Computed values

| Compound | Symmetry | System | Theory | Result | experiment |
|---|---|---|---|---|---|
| Hf1 O13 Pb4 Sn2 Te1 | P21 | - | r2SCAN | ρ 8.64 g/cm³; decomposition energy ΔEd (compound minus competing phases) -5 meV atom⁻¹; cohesive energy per atom 4.84 eV per atom | - |
| Cs1 S4 Si1 Sm1 | P212121 | - | r2SCAN+rVV10 | bulk modulus K 27 GPa | - |
| In1 Pd14 Sb1 | P4/mmm | neutral Pd vacancy defect (site 4 of 5), 32 atoms per supercell | BEEF-vdW | density of electronic states g(E) within roughly 0.4 eV on either side of the Fermi level 1.128 states/eV per atom | - |
| Be8 Pt1 Ti3 | R3m | - | r2SCAN | plasma energy ħω_p 1.53 eV; square root of the mean-square Fermi velocity 1.76 ×10⁵ m/s; ρλ 39.3 ×10⁻¹⁶ Ω m²; ħω_p,min 1.03 eV; maximum plasma frequency 1.72 eV; product of bulk resistivity and mean free path (ρ0λ) along the optimal axis 30.9 ×10⁻¹⁶ Ω m² | - |
| InP0.622As0.378 | F-43m | randomly mixed alloy | HSE06 | calculated band gap with SOC 0.96 eV; calculated Eg bowing factor 0.10 eV | - |
| F6 Ir1 Sc1 | R-3 | - | r2SCAN | elastic stiffness C11 49.1 GPa; elastic stiffness C12 -6.7 GPa; elastic stiffness C13 25.6 GPa; elastic stiffness C33 69.8 GPa; elastic stiffness C44 46.6 GPa; elastic stiffness C14 -23.8 GPa | - |
| Ag3 Ba1 P1 | P3m1 | - | r2SCAN | ρ 7.00 g/cm³; decomposition energy ΔEd (compound minus competing phases) 160 meV atom⁻¹; cohesive energy per atom 3.18 eV per atom; density of states at the Fermi level 0.14 per eV per atom | - |
| C1 Fe2 Mg1 Ru1 | P4/mmm | - | r2SCAN | unscreened intraband plasma energy 2.24 eV; lowest plasmon energy ħω_pl 16.32 eV; solar absorptivity of the opaque material 47 %; visible transmittance T_vis at a film thickness of 10 nm 27 %; mean ε2 over 800–2500 nm (interband only, no Drude term) 35 | - |
| Cu1 O2 Rb1 Tl2 | Pnnm | - | r2SCAN+rVV10 | average volume per atom 23.2 Å³ per atom | - |
| P5 Tl1 | Pmc21 | temperature: 300 K | r2SCAN | wavenumber below which vibrational modes carry 50% of the heat current 129 cm-1; wavenumber below which vibrational modes carry 90% of the heat current 288 cm-1 | - |
| C8H8CdN4S2 | C2/c | - | r2SCAN+rVV10 | me* (11° from [101]) 0.81 m_0; electron m* (∥ b) 2.7 m_0; me* (2° from [10−1]) 2.8 m_0 | - |
| Al1 Cr1 O6 Sn1 | P42nm | - | r2SCAN+U | Al-3p N(EF) per eV per Al atom 0.007; Cr-3d N(EF) per eV per Cr atom 0.24; Sn-5s N(EF) per eV per Sn atom 0.001; Sn-5p N(EF) per eV per Sn atom 0.009; O-2p N(EF) per eV per O atom 0.046 | - |
| Au3 Cu1 I4 | P-43m | - | PBEsol | polycrystalline transverse sound velocity 1.031 km/s; θD from the mean sound velocity 111.2 K | - |
| Mn3 Nb2 V1 | P4/mmm | - | SOGGA | average volume per atom 13.0 Å³ per atom | - |
| CePtSn | P-62m | - | r2SCAN | average volume per atom 23.2 Å³ per atom | CePtSn (Pna21): volume 23.07 Å³/atom (diffraction) |
| As1 F4 O4 Sb3 | P1 | - | SevenNet-0+D3(BJ) (machine-learned potential) | heat of formation -1.78 eV per atom | - |